First-principles data

r2SCAN+rVV10 predicts that Pb4SeCl6 (space group Cm) has a formation enthalpy of -1.29 eV/atom.
r2SCAN+U predicts that Mn5Si4O14 (space group P-1) has a formation enthalpy of -2.56 eV/atom.
DFT (r2SCAN) predicts that Ba2PbThO6 (space group P2_1/c) has a formation enthalpy of -2.79 eV/atom.
DFT (r2SCAN) predicts that WIr7 (space group Fm-3m) has a formation enthalpy of -0.15 eV/atom.
r2SCAN+rVV10 predicts that HfIrSiTe6 (space group P21/m) has a formation enthalpy of -0.50 eV/atom.
DFT (PBEsol) gives CaIn2SiGe (space group C2/m) a formation enthalpy of -0.23 eV/atom.
DFT (r2SCAN) predicts that La3Ir2Cu2Si4 (space group Immm) has a formation enthalpy of -0.88 eV/atom.
DFT (r2SCAN) gives Tb4Mg3Co2 (space group P2/m) a formation enthalpy of -0.12 eV/atom.
DFT (r2SCAN) gives SrNi3Zn9 (space group C2/m) a formation enthalpy of -0.21 eV/atom.
DFT (r2SCAN) predicts that PdSnTe (space group P2_13) has a formation enthalpy of -0.42 eV/atom.
DFT (LDA) gives In3Se2 (space group R-3m) a formation enthalpy of -0.38 eV/atom.
hybrid DFT (HSE06) predicts that Fe4Cu3Pt2 (space group Imm2) has a formation enthalpy of -0.20 eV/atom.
r2SCAN+rVV10 gives Ca2LaTaO6 (space group R-3) a formation enthalpy of -3.40 eV/atom.
hybrid DFT (HSE06) predicts that Ag2ZrTe3 (space group C2/m) has a formation enthalpy of -0.63 eV/atom.
DFT (r2SCAN) predicts that Sc3Ag2Sn4 (space group C2/m) has a formation enthalpy of -0.41 eV/atom.
DFT (r2SCAN) gives Ga2AlAs3 (space group I-4m2) a formation enthalpy of -0.51 eV/atom.
DFT (r2SCAN) gives SrSc2Se4 (space group Fd-3m) a formation enthalpy of -1.98 eV/atom.
DFT (r2SCAN) gives K4Au4SnSi (space group C2) a formation enthalpy of -0.32 eV/atom.
HSE06+D3(BJ) predicts that Hf4TaS9Te (space group P3m1) (remark: doubtful: it includes the strain energy of another functional's geometry) has a formation enthalpy of -1.60 eV/atom.
r2SCAN+rVV10 predicts that Ga5Al3As8 (space group R3m) (remark: doubtful: it includes the strain energy of another functional's geometry) has a formation enthalpy of -0.50 eV/atom.
r2SCAN+D3(BJ) predicts that In3BP4 (space group Pmm2) (remark: doubtful: it includes the strain energy of another functional's geometry) has a formation enthalpy of -0.17 eV/atom.
r2SCAN+U predicts that Li2Fe(AsO4)(CO3) (space group P2_1/m) has a formation enthalpy of -1.80 eV/atom.
In the lab, Ag2FeSnS4 (I-42m) shows a formation enthalpy of -330.2 kJ/mol, or -0.4278 eV/atom (298 K, solid-state EMF). DFT (r2SCAN) predicts that kesterite Ag2FeSnS4 has a formation enthalpy of -0.39 eV/atom.
r2SCAN+rVV10 predicts that LiAg2UCl8 (space group P2/m) has a formation enthalpy of -1.54 eV/atom.